Calculated properties

Within r2SCAN+U and HSE06, Ba2NiIrO6 [Fm-3m, cubic] is found to have a static dielectric constant ε0 of 18.6.
Within GGA-PBEsol, Ba2TiPdO6 [Fm-3m, cubic] (remark: doubtful) is found to have a static dielectric constant ε0 of 66.2.
Within r²SCAN, alpha-ZnP2 (shear strain of +3% between the [001] and [100] directions) is found to have a static dielectric constant ε0 of 10.0. In the lab, unstrained ZnP2 (P21/c) shows a static permittivity of 10.1 (along b).
CsTaCl6 [F-43m, cubic] was studied in GGA-PBEsol, where its static dielectric constant ε0 equals 5.1.
LuWN3 [P2_1/m, monoclinic] was studied in GGA-PBEsol (remark: doubtful), where its static dielectric constant ε0 equals 20.2.
alpha-ZnP2O6 was studied in r²SCAN, where its static dielectric constant ε0 equals 6.8.
Within r2SCAN+U and HSE06, LiMnF4·H2O [Pnma, orthorhombic] is found to have a static dielectric constant ε0 of 6.4.
Within GGA-PBEsol, K2SrSnS4 [I-42m] is found to have a static dielectric constant ε0 of 9.8.
vacancy-ordered double perovskite Cs2PtCl6 was studied in r2SCAN and r2SCAN+rVV10, where its static dielectric constant ε0 equals 4.8.
Sr2Co(SeO3)3 [P-1, triclinic] was studied in r2SCAN+U and HSE06, where its static dielectric constant ε0 equals 8.6.
Within r²SCAN, Cs2TiF6 [P-3m1, trigonal] is found to have a static dielectric constant ε0 of 7.1.
Within r2SCAN, with HSE06's ε∞, GdB3O6 [Cc, monoclinic] is found to have a static dielectric constant ε0 of 5.5.
Al3GaP2As2 [Amm2, orthorhombic] was studied in GGA-PBEsol, where its static dielectric constant ε0 equals 11.7.
Within r²SCAN, Ga8O5(BO4)(BO3)3 [Cm, monoclinic] is found to have a static dielectric constant ε0 of 7.8.
Li2HfO3 [C2/c, monoclinic] was studied in r²SCAN, where its static dielectric constant ε0 equals 28.6.
Cs2NaNbSe4 [I-42m, tetragonal] was studied in r²SCAN, where its static dielectric constant ε0 equals 7.7.